{"compound": "Ni1 Pt1 V1", "space_group": "No. 47", "method": "DFT-r2SCAN", "magnetic moment [μ_B/atom]": 0.07}
{"compound": "Re4 Ta3 Zr1", "space_group": "No. 229", "method": "DFT-r2SCAN", "magnetic moment [μ_B/atom]": 0.00}
{"compound": "FeAu4", "space_group": "I4/mmm", "method": "DFT-r2SCAN", "magnetic moment [μ_B/atom]": 0.64, "lab value": "FeAu4 (alloy, Fm-3m): saturation moment per atom = 0.52 μB (saturation magnetisation at 5 K)"}
{"compound": "Zn2InPTe2", "space_group": "Imm2", "method": "r2SCAN+rVV10", "magnetic moment [μ_B/atom]": 0.00}
{"compound": "TlYbSe2", "space_group": "R-3m", "method": "r2SCAN+rVV10", "magnetic moment [μ_B/atom]": 0.00}
{"compound": "Hg1 Ho2", "space_group": "No. 139", "method": "rev-vdW-DF2", "remark": "4f moments left out", "magnetic moment [μ_B/atom]": 0.30}
{"compound": "O6 Ti2 U1", "space_group": "No. 12", "method": "PBEsol+U", "magnetic moment [μ_B/atom]": 0.22}
{"compound": "Hf1 N1 Te1", "space_group": "No. 166", "method": "DFT-r2SCAN", "magnetic moment [μ_B/atom]": 0.00}
{"compound": "F4 Hg2 O2 Tc1", "space_group": "No. 12", "method": "r2SCAN+rVV10", "magnetic moment [μ_B/atom]": 0.00}
{"compound": "Ce1 K2 Te4 U1", "space_group": "No. 10", "method": "r2SCAN+rVV10", "magnetic moment [μ_B/atom]": 0.50}
{"compound": "Fe2 Rh1 Ti1", "system": "(110) surface slab, thickness of about 8 Å, with substitution of the outermost Fe by Co", "method": "DFT-PBEsol", "magnetic moment [μ_B/atom]": 0.95}
{"compound": "Nb1 O24 P6 Ti3 V2", "space_group": "No. 146", "method": "r2SCAN+U", "magnetic moment [μ_B/atom]": 0.00}
{"compound": "Bi1 Cs1 O3 Sr1", "space_group": "No. 198", "method": "DFT-r2SCAN", "magnetic moment [μ_B/atom]": 0.00}
{"compound": "Cu2 Ge1 S3 Se1 Zn1", "space_group": "No. 8", "method": "DFT-HSE06", "magnetic moment [μ_B/atom]": 0.00}
{"compound": "Sc3 Si2", "space_group": "No. 127", "method": "DFT-r2SCAN", "magnetic moment [μ_B/atom]": 0.12}
{"compound": "Ca2Co2Cu", "space_group": "Immm", "system": "spins parallel", "method": "DFT-PBEsol", "remark": "doubtful", "magnetic moment [μ_B/atom]": 0.30}
{"compound": "S1 Se7 Si8", "space_group": "No. 2", "method": "r2SCAN+D4", "magnetic moment [μ_B/atom]": 0.00}
{"compound": "Cu5 Si3", "space_group": "No. 139", "method": "DFT-r2SCAN", "magnetic moment [μ_B/atom]": 0.00}
{"compound": "Au2RuMoO6", "space_group": "P3", "method": "r2SCAN+U", "remark": "the magnetic order is undecided", "magnetic moment [μ_B/atom]": 0.07}
{"compound": "Ba1 H1 O2 V1", "space_group": "No. 123", "method": "DFT-HSE06", "magnetic moment [μ_B/atom]": 0.40}
{"compound": "scheelite-type CaMoO4", "method": "PBE0", "magnetic moment [μ_B/atom]": 0.00}
{"compound": "Bi1 Nd1 Ni1", "space_group": "No. 216", "method": "r2SCAN+rVV10", "remark": "4f moments left out", "magnetic moment [μ_B/atom]": 0.00}
{"compound": "Al3 N1 O3", "space_group": "No. 166", "method": "DFT-r2SCAN", "magnetic moment [μ_B/atom]": 0.00}
{"compound": "Mg4 Ni1 O5", "space_group": "No. 12", "system": "parallel magnetic moments", "method": "PBEsol+U", "magnetic moment [μ_B/atom]": 0.20}
{"compound": "Mg1 Sr7", "space_group": "No. 225", "method": "DFT-r2SCAN", "magnetic moment [μ_B/atom]": 0.00}
{"compound": "Ba2N2Te", "space_group": "C2/m", "method": "r2SCAN+rVV10", "magnetic moment [μ_B/atom]": 0.00}
{"compound": "Fe3Ge2", "space_group": "P-6m2", "method": "DFT-r2SCAN", "magnetic moment [μ_B/atom]": 1.40, "lab value": "Fe1.5Ge (alloy, Ni2In type, P63/mmc): saturation moment per atom = 0.84 μB"}
{"compound": "Ca2 Ni1 O8 Ta2", "space_group": "No. 15", "method": "r2SCAN+U", "magnetic moment [μ_B/atom]": 0.15}
{"compound": "Al1 Cu2 Ti1", "space_group": "No. 225", "method": "DFT-r2SCAN", "magnetic moment [μ_B/atom]": 0.00}
{"compound": "1T-GeTe2", "space_group": "P-3m1", "method": "r2SCAN+D4", "magnetic moment [μ_B/atom]": 0.00}
{"compound": "La2 Mg1 O6 V1", "space_group": "No. 148", "method": "DFT-r2SCAN", "magnetic moment [μ_B/atom]": 0.10}
{"compound": "N7 Si4 Sr1 Yb1", "space_group": "No. 186", "method": "DFT-r2SCAN", "magnetic moment [μ_B/atom]": 0.08}